Computed values

nickel orthovanadate (space group Cmce, no. 64) | rev-vdW-DF2 | elastic constant C33 222 GPa | elastic constant C44 59.2 GPa | elastic constant C66 63.3 GPa
CaZn2 (space group Imma, no. 74) | HSE06+D3 | elastic constant C33 77.1 GPa | elastic constant C44 24.2 GPa | elastic constant C66 21.4 GPa
åkermanite (dicalcium magnesium disilicate) | r²SCAN+rVV10 | elastic constant C33 169 GPa | elastic constant C44 31.6 GPa | elastic constant C66 63.6 GPa [lab value: C33 151 GPa (295 K, piezoelectric resonance), C44 30 GPa (295 K, piezoelectric resonance), C66 54 GPa (295 K, piezoelectric resonance)]
Ti5Rh3 (space group P4/mmm, no. 123) | GGA-PBEsol | elastic constant C33 245.2 GPa | elastic constant C44 86.19 GPa | Poisson's ratio (Hill average) 0.337 | longitudinal speed of sound in a polycrystal 5.909 km/s | transverse speed of sound in a polycrystal 2.928 km/s | elastic Debye temperature 398.7 K
Y4AgZn (space group P4/mmm, no. 123) | GGA-PBEsol | elastic constant C33 81.18 GPa | elastic constant C44 39.33 GPa | Poisson's ratio (Hill average) 0.276 | longitudinal speed of sound in a polycrystal 4.040 km/s | transverse speed of sound in a polycrystal 2.248 km/s | elastic Debye temperature 253.1 K